Calculated properties

* monoclinic OsNaBr6 (C2/c): r2SCAN+rVV10 calculated energy gap 0.68 eV
* monoclinic Np3NaRb2S8 (Pc): hybrid DFT (HSE06) calculated energy gap 1.55 eV
* triclinic IrAgBr2F4 (P-1): hybrid DFT (HSE06) calculated energy gap 0.00 eV
* monoclinic PtNi4Fe (C2/m): DFT (r2SCAN) calculated energy gap 0.00 eV
* rhombohedral Ge2BiSbTe5 (R3m): hybrid DFT (HSE06) calculated energy gap 0.41 eV
* trigonal Ti4Hf2CN5 (P3m1): DFT (r2SCAN) calculated energy gap 0.00 eV
* K3NaFeCl6 (C2/c): hybrid DFT (HSE06) calculated energy gap 3.92 eV
* rhombohedral Cu6Ta7 (R-3m): DFT-PBEsol calculated energy gap 0.00 eV
* AgIn2 (Fm-3m): rSCAN calculated energy gap 0.00 eV; vs experiment: AgIn2 (C16, I4/mcm): band gap = 0 eV (a metal, no gap)
* orthorhombic tin disulfide (Fdd2): hybrid DFT (HSE06) calculated energy gap 3.17 eV; vs experiment: SnS2 (P-3m1): band gap = 2.1 eV (n-type)
* CdGaAlSe3Te (P1): evGW0@r2SCAN calculated energy gap 2.95 eV
* tetragonal In2Ni2Co2CdMg (P-4m2), at 2 GPa: DFT-PBEsol calculated energy gap 0.00 eV
* monoclinic Ir2TiZrAs2 (Pm): hybrid DFT (HSE06) calculated energy gap 1.30 eV
* RbLiTeS3 (Cmcm): hybrid DFT (HSE06) calculated energy gap 0.31 eV
* orthorhombic chlorine azide (Cmc2_1), at 1 GPa: vdW-DF calculated energy gap 1.79 eV
* α-B (R-3m), +0.75% uniaxial strain along [11-20]: hybrid DFT (HSE06) calculated energy gap 2.22 eV; vs experiment: unstrained B (phase not stated): band gap = 1.6 eV
* (001)-oriented triclinic Cu2NiLa surface (P-1), 6.0 Å film: HSE12s calculated energy gap 0.00 eV
* tetragonal ZnMgTlLiS4 (I-4): hybrid DFT (HSE06) calculated energy gap 2.68 eV
* orthorhombic GeSi4C (Imm2), on the lattice of SnSi4C: hybrid DFT (HSE06) (remark: doubtful) calculated energy gap 0.29 eV
* orthorhombic Bi3Ba6O (Cmc2_1): r2SCAN+rVV10 calculated energy gap 0.00 eV
* trigonal Li2H6PtO6 (P-3), -2.25% biaxial strain in the (0001) plane: QSGW calculated energy gap 6.55 eV
* CrMn3P4 (Pm): DFT (r2SCAN) calculated energy gap 0.00 eV
* α-cristobalite GeO2 (P41212), +3.6% shear strain between [100] and [001]: hybrid DFT (HSE06) calculated energy gap 5.52 eV; vs experiment: unstrained GeO2 (rutile, P42/mnm): band gap = 4.68 eV (10 K, optical absorption)
* triclinic C5H6F6O2 (P1): hybrid DFT (HSE06) calculated energy gap 7.71 eV
* Si2.222Te0.778N4 (P1), random alloy: hybrid DFT (HSE06) (remark: The cell didn't keep the structure that is given, since its atoms moved up to 2.0 Å from their sites and the atoms of one kind of site moved 0.86 Å together, so its values are those of a distorted form) calculated energy gap 1.87 eV
* BiIn4Te3 (R-3m): r2SCAN+rVV10 calculated energy gap 0.00 eV
* trigonal InErCaCl6 (P-31c): hybrid DFT (HSE06) (remark: 4f levels left out) calculated energy gap 4.53 eV
* Li3SrAlO4 (P-1): DFT (r2SCAN) calculated energy gap 5.34 eV
* (010)-oriented orthorhombic Zr6Hf3N surface (Cmc2_1), 8.4 Å film: HSE03 calculated energy gap 0.00 eV
* tetragonal MgSb2 (I4_122): DFT (r2SCAN) calculated energy gap 1.19 eV
* LaNiN3 (Cmmm): DFT (r2SCAN) calculated energy gap 0.00 eV
* cubic CaSr3Se4 (Pm-3m), +1.12% shear strain between [110] and [001]: AM05 calculated energy gap 2.05 eV